Simulation summary

With DFT (r2SCAN), we obtain for CsPb2F7 (Cmmm) a mean atomic volume of 18.9 Å³ per atom.
Calculations on monticellite (calcium magnesium orthosilicate) with MS2 yield a unit cell dimension a of 11.104 Å, a unit cell dimension b of 6.360 Å and a c of 4.808 Å. Experimentally, CaMgSiO4 (Pnma) has a = 11.105, b = 6.381, c = 4.821 Å (diffraction, on the paper's own axes).
Calculations on YPd2Ge2 (I4/mmm, #139) with DFT (r2SCAN) yield a unit cell dimension a of 4.242 Å, a c of 10.12 Å, a ρ_calc of 8.154 g cm⁻³ and a nearest-neighbor distance averaged over all atoms of 2.615 Å.
With DFT (PBEsol), we obtain for Sc_Al^{×} (site 1 of 2) in Sc2InAl2N5 (Imm2, #44) (50-atom cell, μi = μi(pure element)) an E_form of -1.40 eV.
With DFT (r2SCAN), we obtain for Dy3SbO3 (C2/m, #12) a ratio of bulk to shear moduli (K/G) of 2.22, a longitudinal wave speed cL of 4.57 km/s, a vt of 2.42 km/s, an average sound velocity of 2.71 km/s, a Debye temperature TD of 305 K and a lower limit of lattice thermal conductivity of 0.75 W m-1 K-1.
Calculations on RhAu2Zn2 (Cmmm, #65) with DFT (r2SCAN) (remark: elastically unstable) yield a stiffness matrix element C11 of 184 GPa, a stiffness matrix element C12 of 142 GPa, a stiffness matrix element C13 of 130 GPa, a stiffness matrix element C22 of 225 GPa, a stiffness matrix element C23 of 121 GPa and a stiffness matrix element C33 of 148 GPa.
With r2SCAN+U+rVV10, we obtain for FeCrO2F2 (Pmm2, #25) a fluorine 2p occupation number per atom of 5.6 and a barycentre of the filled part of the F 2p band referenced to the valence band edge Ev of -4.36 eV.
With SOGGA, we obtain for Ta_Mo in Nb2MoSi2 (P4/mbm, #127) (1/6 substitution) a substitution energy of -0.41 eV.
Calculations on IrTl2BiO8 (Cmmm, #65) with MACE-MPA-0 (machine-learned potential) yield an E_form of -0.88 eV atom⁻¹.
Calculations on K2MnUTe4 (P2/m, #10) with r2SCAN+rVV10 yield an E_form of -1.03 eV atom⁻¹.
With r2SCAN+rVV10 with HSE06 band edges, we obtain for orthorhombic iron carbide (110) on cubic SiC2N4 (111) (remark: this method failed a lab check: a barrier's change between two metals on one substrate) an electron Schottky barrier of 3.01 eV and a hole Schottky barrier of 2.55 eV.
Calculations on Y2Ir4ZnGe3 (P-4m2, #115) with DFT (r2SCAN) yield a ħω_p (intraband, unscreened) of 3.95 eV, a smallest principal Drude plasma energy ħω_p of 3.27 eV, a lowest plasmon energy ħω_pl of 18.79 eV, a solar absorptance of an opaque sample of 45 %, a visible transmittance T_vis at a film thickness of 10 nm of 23 % and a width of the photon-energy range with hyperbolic dispersion of 0.00 eV.